Task: estimate the DFT (r2SCAN) result for MgSc2O4 (space group Fd-3m).
Answer: m*_DOS (electrons) 1.5 m_0, effective density of states for electrons at room temperature 4.7e+19 per cm³, spacing of the two lowest CBs 0.00 eV, hole effective mass 2.7 m_0, valence band DOS mass 6.9 m_0 and N_V (300 K) 4.5e+20 per cm³

Q: What does hybrid DFT (HSE06) give for orthorhombic AgZnSb (space group Aem2, no. 39)?
A: The computed band gap E_g is 0.00 eV.

Q: What does r²SCAN+rVV10 give for NiSe2Br (space group C2/m)?
A: The plasma energy is 2.07 eV, the root-mean-square Fermi velocity is 3.02 ×10⁵ m/s, the figure of merit ρ_0λ is 37.0 ×10⁻¹⁶ Ω m², the minimum plasma frequency is 0.70 eV, the maximum Drude plasma frequency is 2.79 eV and the product of bulk resistivity and mean free path (ρ_0λ) along the optimal axis is 20.3 ×10⁻¹⁶ Ω m².

Q: What does r²SCAN+rVV10 give for rhombohedral NiPtS2Br2(0001) (space group R-3m, no. 166)?
A: The surface energy γ is 0.15 J m-2.

Task: estimate the hybrid DFT (HSE06) result for zinc-blende BeTe(100) on tetragonal InGaAs2(001) [zincblende (100)], lattice match 4 (remark: not checked against measurements).
Answer: valence-band edge of BeTe above that of InGaAs2 -0.05 eV and conduction-band edge of BeTe above that of InGaAs2 1.74 eV

Task: estimate the DFT (r2SCAN) result for orthorhombic CuMgScSe3 (space group Cmcm, no. 63).
Answer: bulk/shear modulus ratio 3.08, speed of longitudinal sound waves 4.15 km/s, shear wave velocity 1.97 km/s, Debye-averaged speed of sound 2.22 km/s, Θ_D 243 K and κ_ph,min 0.61 W/mK

Q: What does r²SCAN+rVV10 give for the (100) surface of Ag2HgSnSe2S2 (space group C2) (ending in Ag over Se)?
A: The displacement of surface silver atoms away from the middle of the slab is -1.22 angstrom.

Q: What does DFT (r2SCAN) give for orthorhombic Co2ZrSi (space group Cmcm, no. 63)?
A: The net magnetization is 0.00 μ_B/atom.

Task: estimate the rVV10 result for trigonal Sr2TeI2 (space group P-3m1, no. 164) (+2% (0001) biaxial strain, out-of-plane dimension fixed).
Answer: lowest zone-center optical phonon frequency (negative if imaginary) 42.71 1/cm

Task: estimate the r²SCAN+rVV10 result for monoclinic Cu2CdSiTe2S2 (space group C2, no. 5).
Answer: computed band gap E_g 1.01 eV

As measured, CuBiS2 (Pnma) has a thermal conductivity of 0.5 W/(m K) (300 K).
Task: estimate the DFT (r2SCAN) result for emplectite CuBiS2.
Answer: lowest zone-center optical phonon frequency (negative if imaginary) 26.55 1/cm, average κ_L at room temperature 2.750 W/mK and direction-averaged lattice contribution to the thermal conductivity at room temperature with every element isotopically pure 2.753 W/mK

Q: What does DFT (r2SCAN) give for cubic PtNi3Al4 (space group Im-3m, no. 229)?
A: The atomic volume is 12.5 A^3/atom.

Task: estimate the DFT (r2SCAN) result for monoclinic NaLiHfO3 (space group C2/c, no. 15).
Answer: abs(C_Q) for Li 0.277 MHz, maximum lithium nuclear quadrupole resonance (NQR) frequency 0.139 MHz, hafnium electric field gradient (V_zz) -6.29 ×10²¹ V/m², EFG asymmetry parameter η at the Hf site 0.08, abs(C_Q) for Hf 513 MHz and maximum hafnium nuclear quadrupole resonance (NQR) frequency 110 MHz

Task: estimate the DFT (r2SCAN) result for orthorhombic Ca2InSn5 (space group Pbam, no. 55).
Answer: Ca 3d partial density of states at the Fermi level per eV per Ca atom 0.30, In 5s partial density of states at the Fermi level per eV per In atom 0.13, In 5p partial density of states at the Fermi level per eV per In atom 0.34, Sn 5s partial density of states at the Fermi level per eV per Sn atom 0.079 and Sn 5p partial density of states at the Fermi level per eV per Sn atom 0.40

Q: What does PBE0 give for a nearest-neighbor Y(Hf)–Ga(Hf) pair in ordered Hf0.5Zr0.5O2 (space group Pc, no. 7) (chemically ordered alloy) (remark: the host may rearrange around Ga_Hf–Y_Hf(+2); the host may rearrange around Ga_Hf–Y_Hf(+1))?
A: The charge-state transition level (2+/+) referenced to the VBM is 0.87 eV.

Q: What does r²SCAN+rVV10 give for monoclinic Rb2NaAcCl6 (space group P21/c, no. 14)?
A: The formation energy per atom is -2.49 eV/atom.